crystal & symmetry & system & theory & volume [Å³/atom] & experimental value \\
\hline
C$_{11}$H$_{10}$N$_2$O$_2$ & Cc, no. 9 & - & r²SCAN+rVV10 & 9 & - \\
CdZn$_2$SeTe$_2$ & P2, no. 3 & +1.2% uniaxial deformation along [010] & PBEsol & 25 & - \\
BaPd & Cmcm, no. 63 & - & r²SCAN & 31 & - \\
Hf$_2$Pt$_2$AlSb & I$\bar{4}$2d, no. 122 & - & r²SCAN+D3(BJ) & 20 & - \\
SrScF$_5$ & C2/c, no. 15 & - & r²SCAN & 12 & - \\
ZrAgSi2 & P4/nmm & - & PBEsol & 17 & - \\
A15 Nb3Sn & Pm-3n & - & LAK & 20 & volume 18.49 Å³/atom (diffraction) \\
Pd2Ni2SnGe & P-1 & - & PBEsol & 14 & - \\
LaCu2InO4 & P-3m1 & -1.5% biaxial strain in the (0001) plane & OFR2 & 16 & - \\
rock salt tantalum carbide & Fm$\bar{3}$m, no. 225 & - & HSEsol & 11 & volume 11.04 Å³/atom (diffraction) \\
LaMn2Si2 & I4/mmm & - & CHGNet 0.3.0 (machine-learned potential) & 17 & volume 18.03 Å³/atom (diffraction) \\
Sc$_2$CSb & P6$_3$/mmc, no. 194 & - & CHGNet 0.3.0 (machine-learned potential) & 19 & - \\
Sc$_6$Ir$_3$RuTl$_2$ & I4mm, no. 107 & - & PBEsol & 18 & - \\
HgHfSe$_2$ & R$\bar{3}$m, no. 166 & - & r²SCAN+rVV10 & 27 & - \\
rock salt lead telluride & - & - & r²SCAN+rVV10 & 34 & volume 33.73 Å³/atom (diffraction) \\
IrPtAl2 & Fm-3m & 1 + 1 superlattice & SCAN & 14 & - \\
NaH3Se2O6 & P21/c & - & r²SCAN & 12 & - \\
Zr$_5$Te$_4$ & I4/m, no. 87 & - & SevenNet-0 (machine-learned potential) & 26 & volume 24.74 Å³/atom (293 K, diffraction) \\
Cd4SnO5 & I4 & - & SOGGA & 13 & - \\
Ba$_3$Mn$_2$WO$_9$ & P$\bar{3}$m1, no. 164 & - & r²SCAN & 13 & - \\
Mg$_3$TiIr$_2$ & Fd$\bar{3}$m, no. 227 & - & r²SCAN & 17 & - \\
rhombohedral graphite (carbon) & R$\bar{3}$m, no. 166 & -1.2% (0001) biaxial strain & vdW-DF3-opt2 & 8 & unstrained C (R-3m): volume 8.74 Å³/atom (diffraction) \\
WCl$_3$ (tungsten(III) chloride) & Pm$\bar{3}$m, no. 221 & - & WC & 26 & - \\
LaRh$_2$Si$_2$ & I4/mmm, no. 139 & - & r²SCAN & 18 & - \\